DFT results

| compound | symmetry | system | experiment | theory | volume [Å³ per atom] |
|---|---|---|---|---|---|
| Ba2OsN2 (barium osmium nitride) | I4/mmm | - | - | mBEEF | 23.0 |
| CoCuO4 (cobalt copper oxide) | I4_1md | pressurized to 12 GPa | - | GGA-PBEsol | 8.5 |
| Rb2AcPuS4 | P2/m | - | - | r2SCAN+rVV10 | 30.5 |
| NASICON-type Ti4Sn(PO4)6 | - | - | - | r²SCAN | 13.0 |
| SrNiRuGe2 (strontium nickel ruthenium germanide) | I-4m2 | (100) in-plane biaxial strain of +0.8% | - | GGA-PBEsol | 18.2 |
| V-Pt compound V3Pt | Pm-3m | - | volume 15.04 Å³/atom (diffraction) | rMS-RPBEl | 13.8 |
| LaCoS | F-43m | - | - | r²SCAN | 19.0 |
| CdZn3S3Te | Cm | +1.5% axial strain in the [100] direction | - | Stillinger-Weber (force field) | 23.3 |
| TmAcW2N6 | C2/c | - | - | r²SCAN | 15.6 |
| SrSiN2 | I-42d | - | SrSiN2 (P21/c): volume 13.71 Å³/atom (150 K, diffraction) | r²SCAN | 13.1 |
| CdAg2TiS4 (cadmium silver titanium sulfide) | I-4 | - | - | r²SCAN | 23.3 |
| Y6GaBi2 | P-62m | - | - | r2SCAN+rVV10 | 28.6 |
| La3Rh2Pd2Ge4 (lanthanum rhodium palladium germanide) | Immm | - | - | r²SCAN | 20.9 |
| PbSnS2 (lead tin sulfide) | Amm2 | - | - | rev-vdW-DF2 | 26.4 |
| Rb2Ti4O9 (rubidium titanium oxide) | C2/m | - | - | r²SCAN | 14.0 |
| Hf2MoC3 | P-3m1 | - | - | r²SCAN | 11.7 |